Compound  measured  Functional  Remark  Highest zone-center phonon frequency [cm⁻¹]
rock-salt manganese telluride  MnTe (F-43m): highest zone-centre phonon = 190 cm⁻¹ (film, 17 K, Raman scattering)  r2SCAN+rVV10  without LO-TO splitting  122